DFT results

LuTe (P4/nmm) / r2SCAN / mean atomic volume 27.3 Å^3/atom [experiment: LuTe (Fm-3m): volume 26.48 Å³/atom (diffraction)]
Y3PtAg2In3 (P-62m) / r2SCAN / mean atomic volume 22.7 Å^3/atom
RbCuC2 (P4/mmm) / SG4 / mean atomic volume 24.8 Å^3/atom [experiment: volume 24.47 Å³/atom (diffraction)]
Al₄CuRh (C2/m) / PBEsol / mean atomic volume 14.0 Å^3/atom
Co₂Pt₃ (I4/mmm) / r2SCAN / mean atomic volume 13.8 Å^3/atom
GeSn3O4 (Amm2) / rVV10 / mean atomic volume 17.9 Å^3/atom
ZrTiAs2 (P-6m2) / r2SCAN+rVV10 / mean atomic volume 18.8 Å^3/atom
CoSi₂Y₄ (P3̄) / r2SCAN / mean atomic volume 23.2 Å^3/atom
Cd4Hf3SnO12 (P-1), +1.5% uniaxial strain along [001] / r2SCAN / mean atomic volume 12.4 Å^3/atom
Pt₂RhSc (P4/mmm), -2% strain applied along the [100] axis / HISS / mean atomic volume 15.0 Å^3/atom
Mo4B (P4/nbm) / r2SCAN / mean atomic volume 14.1 Å^3/atom
AsCoGe (P2₁/c) / r2SCAN / mean atomic volume 15.1 Å^3/atom
HgIr₄Li₅Sc₄Sn₅Ta (I4̄) / r2SCAN / mean atomic volume 17.0 Å^3/atom
PbCdBr2I2 (C2/m) / r2SCAN+D3(BJ) / mean atomic volume 36.1 Å^3/atom
CaBi2 (I41/amd) / r2SCAN+rVV10 / mean atomic volume 30.6 Å^3/atom [experiment: CaBi2 (Cmcm): volume 30.82 Å³/atom (diffraction)]
CaIrRh (P4₁22) / r2SCAN / mean atomic volume 17.7 Å^3/atom
C4H8Li2O8 (P-1) / r2SCAN+rVV10 / mean atomic volume 8.4 Å^3/atom [experiment: volume 8.76 Å³/atom (120 K, diffraction)]
Al₃LaO₁₂Sr₃Ta (Cmmm) / r2SCAN / mean atomic volume 11.4 Å^3/atom
rock-salt TeYb / r2SCAN+rVV10 / mean atomic volume 30.2 Å^3/atom [experiment: volume 32.25 Å³/atom (diffraction)]
CrNi8Ir2 (C2/m) / r2SCAN / mean atomic volume 11.5 Å^3/atom
CMoN₃Zr₃ (P4/mmm) / r2SCAN / mean atomic volume 11.7 Å^3/atom
NH4MnPO4·H2O (Pmn21) / r2SCAN+U+rVV10 / mean atomic volume 8.7 Å^3/atom [experiment: volume 8.80 Å³/atom (2 K, diffraction)]
Hf₄O₁₁Zr₂ (P1̄) / r2SCAN / mean atomic volume 12.3 Å^3/atom
Sr2Zn2In4SnPb (P4mm), 2 + 2 superlattice / PBEsol / mean atomic volume 26.4 Å^3/atom